DFT results

## BiGa2Se4 (P4/nnc)
r2SCAN+rVV10, harmonic, at constant volume results
harmonic heat capacity CV at 298 K (r2SCAN): 165.9 J/(mol K)

## BaSrAuBi (F-43m)
PBEsol results
lowest zone-center optical phonon frequency (negative if imaginary): 35.40 cm^-1
αV/3 (300 K): 21.82 10⁻⁶/K
mode-averaged Grüneisen parameter at T = 300 K: 1.949
molar heat capacity at constant pressure and 300 K: 102.48 J/(mol K)
entropy at 298.15 K: 223.68 J/(mol K)
refractive index difference ne − no: 0.000

## delta′-niobium nitride (NbN), 5 GPa
PBEsol results
entropy at 298.15 K: 29.92 J/(mol K)
expt.: NbN (phase not stated) at ambient pressure: standard entropy = 34.5 J/(mol K) (298 K)

## PbCu7W8O32 (C2), element: Pb
a learned potential, harmonic, at constant volume, without any electrons' part, on a structure that the potential relaxed and DFT didn't results
lattice specific heat Cv at 298 K (harmonic phonons, ML potential): 888 J/(mol K)

## V2CrPd9 (P4/mmm)
r²SCAN results
energy above the hull (EAH): 0.0 meV atom⁻¹
cohesive energy: 4.39 eV per atom
electronic DOS g(EF): 0.86 per eV per atom
unrenormalised electronic heat capacity coefficient: 24.4 mJ/(mol K²)
density: 10.49 g/cm3

## Ba2NiZn3Ge4 (P-4m2)
r²SCAN results
energy above the hull (EAH): 83 meV atom⁻¹
cohesive energy: 3.25 eV per atom
electronic DOS g(EF): 0.43 per eV per atom
unrenormalised electronic heat capacity coefficient: 10.1 mJ/(mol K²)
density: 6.51 g/cm3

## La2Ag3AuZn4 (P-4m2)
r²SCAN results
energy above the hull (EAH): 63 meV atom⁻¹
cohesive energy: 2.91 eV per atom
electronic DOS g(EF): 0.78 per eV per atom
unrenormalised electronic heat capacity coefficient: 18.3 mJ/(mol K²)
density: 8.42 g/cm3
formation energy per atom including spin-orbit coupling: -0.340 eV per atom

## YCoSn (C2/m)
r²SCAN results
energy above the hull (EAH): 191 meV atom⁻¹
cohesive energy: 4.41 eV per atom
electronic DOS g(EF): 0.54 per eV per atom
unrenormalised electronic heat capacity coefficient: 3.84 mJ/(mol K²)
density: 7.09 g/cm3
formation energy per atom including spin-orbit coupling: -0.379 eV per atom

## CrAl7 (Fm-3m)
r²SCAN results
energy above the hull (EAH): 43 meV atom⁻¹
cohesive energy: 3.64 eV per atom
electronic DOS g(EF): 0.39 per eV per atom
unrenormalised electronic heat capacity coefficient: 7.44 mJ/(mol K²)
density: 3.21 g/cm3
expt.: CrAl7 (orthorhombic): density = 3.027 g/cm³ (X-ray)

## MgZrCuAg (F-43m)
PBEsol results
lowest zone-center optical phonon frequency (negative if imaginary): 105.5 cm^-1
αV/3 (300 K): 12.38 10⁻⁶/K
mode-averaged Grüneisen parameter at T = 300 K: 1.712
molar heat capacity at constant pressure and 300 K: 97.76 J/(mol K)
entropy at 298.15 K: 146.16 J/(mol K)

## LiSbO3 (lithium antimonate) (Pnna)
harmonic phonons in HSE06 (as a correction to r2SCAN's) results
HSE06 vibrational entropy S_vib at 298 K: 82.0 J/(mol K)
heat capacity at 298 K in the harmonic approximation (HSE06): 90.0 J/(mol K)
ω_upper/ω_lower of the lowest phonon gap (HSE06, 1 if none): 1
highest Γ-point phonon frequency without LO-TO splitting (HSE06): 803 cm^-1
largest imaginary phonon frequency (HSE06, given as negative, 0 if none): 0 cm^-1
lowest HSE06 optical phonon frequency at Γ (negative if imaginary): 79 cm^-1

## AlTiNS2 (P-3m1)
PET-MAD, harmonic, at constant volume, on a structure that the potential relaxed and DFT didn't results
lattice specific heat Cv at 298 K (harmonic phonons, ML potential): 98.5 J/(mol K)

## Zr3Pt (Pm-3n)
r2SCAN, harmonic results
ω_upper/ω_lower of the lowest phonon gap (r2SCAN, 1 if none): 1
vibrational zero-point energy at the r²SCAN level: 23.1 meV atom⁻¹
harmonic vibrational entropy at 298 K from r2SCAN: 161.2 J/(mol K)

## Sc5Ni2Sb (I4/mcm)
r²SCAN results
energy above the hull (EAH): 15 meV atom⁻¹
cohesive energy: 4.57 eV per atom
electronic DOS g(EF): 0.82 per eV per atom
unrenormalised electronic heat capacity coefficient: 15.36 mJ/(mol K²)
density: 4.86 g/cm3
formation energy per atom including spin-orbit coupling: -0.567 eV per atom

## Ba3FeWN5 (Pnma)
PET-OMat, harmonic, at constant volume, on a structure that the potential relaxed and DFT didn't results
lattice specific heat Cv at 298 K (harmonic phonons, ML potential): 205 J/(mol K)

## ZrNbAlC (P-6m2)
r²SCAN results
energy above the hull (EAH): 52 meV atom⁻¹
cohesive energy: 6.50 eV per atom
electronic DOS g(EF): 0.37 per eV per atom
unrenormalised electronic heat capacity coefficient: 3.44 mJ/(mol K²)
density: 5.86 g/cm3

## Y2Ni4IrGe3 (P-4m2)
r²SCAN results
energy above the hull (EAH): 79 meV atom⁻¹
cohesive energy: 5.17 eV per atom
electronic DOS g(EF): 0.80 per eV per atom
unrenormalised electronic heat capacity coefficient: 18.7 mJ/(mol K²)
density: 8.67 g/cm3
formation energy per atom including spin-orbit coupling: -0.612 eV per atom

## Na4InPu3S8 (R-3m)
r²SCAN results
energy above the hull (EAH): 21 meV atom⁻¹
cohesive energy: 4.21 eV per atom
electronic DOS g(EF): 0.06 per eV per atom
unrenormalised electronic heat capacity coefficient: 2.1 mJ/(mol K²)
density: 5.35 g/cm3
formation energy per atom including spin-orbit coupling: -1.695 eV per atom

## V7Ru (I4/mmm), uniaxial [001] strain of -4.5%
PBEsol+DMFT results
electronic specific-heat coefficient γ: 21.488 mJ/(mol K²)

## TiHfZn4 (F-43m), constrained to the TiNbZn4 lattice
PBEsol+DMFT results
electronic specific-heat coefficient γ: 32.484 mJ/(mol K²)

## Zr2Ni3Zn (P6_3/mmc)
r²SCAN results
energy above the hull (EAH): 63 meV atom⁻¹
cohesive energy: 4.85 eV per atom
electronic DOS g(EF): 1.09 per eV per atom
unrenormalised electronic heat capacity coefficient: 15.42 mJ/(mol K²)
density: 8.21 g/cm3

## EuNi2P2 (I4/mmm)
r²SCAN results
energy above the hull (EAH): 0.0 meV atom⁻¹
cohesive energy: 4.62 eV per atom
electronic DOS g(EF): 0.62 per eV per atom
unrenormalised electronic heat capacity coefficient: 7.35 mJ/(mol K²)
density: 7.52 g/cm3
expt.: Sommerfeld coefficient = 100 mJ/(mol K²) (ThCr2Si2 type, approximate value, heavy-fermion mixed-valence compound), density = 7.49 g/cm³ (ThCr2Si2 type, X-ray density, X-ray diffraction)

## Ti2O (dititanium oxide) (Pnnm)
PBEsol+DMFT results
electronic specific-heat coefficient γ: 3.528 mJ/(mol K²)

## TiAl2Si (I-4m2)
PBEsol+DMFT results
electronic specific-heat coefficient γ: 2.844 mJ/(mol K²)

## WGe2 (tungsten digermanide) (Pnma)
r²SCAN results
energy above the hull (EAH): 69 meV atom⁻¹
cohesive energy: 5.17 eV per atom
electronic DOS g(EF): 0.11 per eV per atom
unrenormalised electronic heat capacity coefficient: 0.78 mJ/(mol K²)
density: 11.58 g/cm3
formation energy per atom including spin-orbit coupling: 0.089 eV per atom
expt.: WGe2 (MoSi2 type, I4/mmm): density = 12.1 g/cm³ (X-ray density, Ge-rich limit of homogeneity range, X-ray powder diffraction)

## TiTaO4 (I4_1md)
r2SCAN+U results
phonon entropy Sph(50 K): 6.6 J/(mol K)
phonon entropy Sph(100 K): 24.6 J/(mol K)
phonon entropy Sph(200 K): 69.0 J/(mol K)
phonon entropy Sph(298 K): 109.8 J/(mol K)
phonon entropy Sph(600 K): 198.6 J/(mol K)
phonon entropy Sph(1000 K): 271.2 J/(mol K)

## AgPtCl2F4 (C2/m)
r²SCAN results
energy above the hull (EAH): 21 meV atom⁻¹
cohesive energy: 2.99 eV per atom
electronic DOS g(EF): 0.33 per eV per atom
unrenormalised electronic heat capacity coefficient: 6.24 mJ/(mol K²)
density: 5.72 g/cm3
formation energy per atom including spin-orbit coupling: -1.179 eV per atom

## NbNiGe (Pnma)
ab initio molecular dynamics (r2SCAN, at a learned potential's melting point) results
AIMD enthalpy change on melting: 109.5 kJ/mol
volume change on melting: 7.1 %
mean atomic volume of the crystal at the computed melting point from first-principles molecular dynamics: 15.04 Å3/atom
DFT-MD liquid density ρL at the computed Tm: 7.70 g/cm3
average atomic diffusion coefficient in the melt at the calculated melting point (AIMD): 1.2 10⁻⁵ cm²/s
liquid-phase Fermi-level DOS from first-principles molecular dynamics at the computed melting point: 0.74 per eV and atom

## AlTi4N3 (P6_3/mmc)
first-order quasi-harmonic phonons in HSE06 (with r2SCAN's k-mesh correction) results
orientationally averaged CLTE at T = 300 K calculated with HSE06: 6.9 10⁻⁶/K
mean linear thermal expansion coefficient from 300 to 1000 K calculated with HSE06: 8.4 10⁻⁶/K
thermodynamic Grüneisen parameter at 300 K calculated with the HSE06 hybrid functional: 1.60
HSE06-calculated thermal pressure slope αV·KT at 300 K: 4.44 MPa/K
Reuss bound on the bulk modulus at 300 K calculated with the HSE06 hybrid functional: 213.1 GPa
constant-pressure heat capacity Cp at 300 K (HSE06): 150.4 J/(mol K)
expt.: linear thermal expansion coefficient = 9.7 10⁻⁶/K (dilatometry), bulk modulus = 216 GPa (powder, synchrotron X-ray diffraction in a diamond anvil cell to 55 GPa), heat capacity = 150 J/(mol K) (298 K)

## CaCrO(PO4) (C2/c)
r2SCAN+U results
phonon entropy Sph(50 K): 5.6 J/(mol K)
phonon entropy Sph(100 K): 26.4 J/(mol K)
phonon entropy Sph(200 K): 79.2 J/(mol K)
phonon entropy Sph(298 K): 126.4 J/(mol K)
phonon entropy Sph(600 K): 236.8 J/(mol K)
phonon entropy Sph(1000 K): 330.4 J/(mol K)

## B3AsSe2 (R3m)
r2SCAN+rVV10, harmonic results
ω_upper/ω_lower of the lowest phonon gap (r2SCAN, 1 if none): 1.62
vibrational zero-point energy at the r²SCAN level: 77.3 meV atom⁻¹
harmonic vibrational entropy at 298 K from r2SCAN: 108.0 J/(mol K)

## CuZnGa (Pnma)
r²SCAN results
energy above the hull (EAH): 42 meV atom⁻¹
cohesive energy: 2.80 eV per atom
electronic DOS g(EF): 0.27 per eV per atom
unrenormalised electronic heat capacity coefficient: 1.95 mJ/(mol K²)
density: 7.36 g/cm3